Q: What does DFT-r2SCAN give for V₄SiC₂P (#187)?
A: The energy above hull (E_hull) is 32 meV/atom, the atomization energy per atom is 5.92 eV atom⁻¹, the electronic DOS g(EF) is 0.56 per eV per atom, the bare electronic specific heat coefficient γ is 10.48 mJ/(mol K²) and the density is 5.35 g/cm³.

Q: What does r2SCAN+rVV10 give for Nb₂RhS₆ (#12)?
A: The energy above hull (E_hull) is 57 meV/atom, the atomization energy per atom is 5.16 eV atom⁻¹, the electronic DOS g(EF) is 0.22 per eV per atom, the bare electronic specific heat coefficient γ is 4.59 mJ/(mol K²) and the density is 4.63 g/cm³.

Task: estimate the DFT-r2SCAN result for NiAl₃ alloyed with Fe at 2 of 8 Ni positions and Bi at 12 of 24 Al positions (remark: it fails the test of stability).
Answer: excess volume relative to the pure elements -0.481 %, formation energy (E_form) -0.0253 eV/atom and reaction energy for formation from competing phases 0.30 eV/atom

Q: What does DFT-r2SCAN give for CaCuP (#187)?
A: The energy above hull (E_hull) is 33 meV/atom, the atomization energy per atom is 4.08 eV atom⁻¹, the electronic DOS g(EF) is 0.28 per eV per atom, the bare electronic specific heat coefficient γ is 1.98 mJ/(mol K²) and the density is 4.02 g/cm³.

Task: estimate the DFT-r2SCAN result for CaMgCuAl (#12).
Answer: energy above hull (E_hull) 64 meV/atom, atomization energy per atom 3.01 eV atom⁻¹, electronic DOS g(EF) 0.59 per eV per atom, bare electronic specific heat coefficient γ 5.52 mJ/(mol K²) and density 3.03 g/cm³

Task: estimate the DFT-r2SCAN result for LaCo2Ge (P63/mmc).
Answer: energy above hull (E_hull) 193 meV/atom, atomization energy per atom 4.60 eV atom⁻¹, electronic DOS g(EF) 0.86 per eV per atom, bare electronic specific heat coefficient γ 8.12 mJ/(mol K²) and density 7.12 g/cm³

Q: What does self-consistent phonons (a learned potential corrected by r2SCAN, on DFT's structure as the potential relaxed it when warm) give for Ti₃Cu₂ (#139) (temperature: 300)?
A: The S_vib (300 K, SCPH, r2SCAN-corrected MLIP) is 156.5 J/(mol K), the temperature above which the structure is dynamically stable by SCPH with a machine-learning potential corrected to r2SCAN is 0.0 K and the degree of anharmonicity σ at 300 K from SCPH with a machine-learned potential corrected to r2SCAN, neglecting zero-point vibrations is 0.23.

Q: What does DFT-r2SCAN give for Cs₂KCdF₆ (#225)?
A: The energy above hull (E_hull) is 0.0 meV/atom, the atomization energy per atom is 3.42 eV atom⁻¹, the electronic DOS g(EF) is 0.73 per eV per atom, the bare electronic specific heat coefficient γ is 17.3 mJ/(mol K²) and the density is 4.40 g/cm³.

Task: estimate the DFT-r2SCAN result for Hf₂TlC MAX phase.
Answer: phonon entropy at 50 K 16.4 J/(mol K), phonon entropy at 100 K 48.4 J/(mol K), phonon entropy at 200 K 95.6 J/(mol K), phonon entropy at 298 K 128.4 J/(mol K), phonon entropy at 600 K 192.4 J/(mol K) and phonon entropy at 1000 K 242.0 J/(mol K)

Q: What does PBEsol+DMFT give for FeSn4 (P4/mcc)?
A: The Sommerfeld constant is 6.700 mJ/(mol K²).

Task: estimate the PET-OMAD-S (machine-learned potential) result for chalcopyrite copper indium ditelluride (CuInTe2).
Answer: mean coefficient of linear thermal expansion at T = 300 K 7.627 ppm/K, Gruneisen gamma at 300 K 0.822, constant-pressure heat capacity (Cp) at 300 K 97.28 J/(mol K) and entropy at 298.15 K 175.92 J/(mol K)
In experiments on it, the linear thermal expansion coefficient is 9.29 10⁻⁶/K (300 K, quoted from Novikova) and the standard entropy is 180.8 J/(mol K) (298 K, integrated from measured Cp, low-temperature calorimetry).

Q: What does DFT-r2SCAN give for Y-124 (Y-124) (Ba2YCu4O8)?
A: The heat capacity Cv at 50 K is 61 J/(mol K), the heat capacity Cv at 100 K is 154 J/(mol K), the heat capacity Cv at 200 K is 264 J/(mol K), the heat capacity Cv at 298 K is 314 J/(mol K), the heat capacity Cv at 600 K is 357 J/(mol K) and the heat capacity Cv at 1000 K is 368 J/(mol K).
In the lab, Ba2YCu4O8 (Cmmm) shows a heat capacity of 321 J/(mol K) (298 K, approximate value).

Task: estimate the PBEsol+DMFT result for ZrTi₂N₃ (#123).
Answer: Sommerfeld constant 6.450 mJ/(mol K²)

Q: What does DFT-r2SCAN give for Ba₂ZnRuO₆ (#225)?
A: The energy above hull (E_hull) is 12 meV/atom, the atomization energy per atom is 4.95 eV atom⁻¹, the electronic DOS g(EF) is 0.65 per eV per atom, the bare electronic specific heat coefficient γ is 15.2 mJ/(mol K²) and the density is 6.79 g/cm³.

Task: estimate the PBEsol+DMFT result for CaLaCo4Ge4 (P4/mmm).
Answer: Sommerfeld constant 20.37 mJ/(mol K²)

Task: estimate the DFT-r2SCAN result for SrPt₅Ge₂ (#71).
Answer: energy above hull (E_hull) 6 meV/atom, atomization energy per atom 5.41 eV atom⁻¹, electronic DOS g(EF) 0.31 per eV per atom, bare electronic specific heat coefficient γ 5.76 mJ/(mol K²), density 14.14 g/cm³ and ΔEf with SOC -0.635 eV atom⁻¹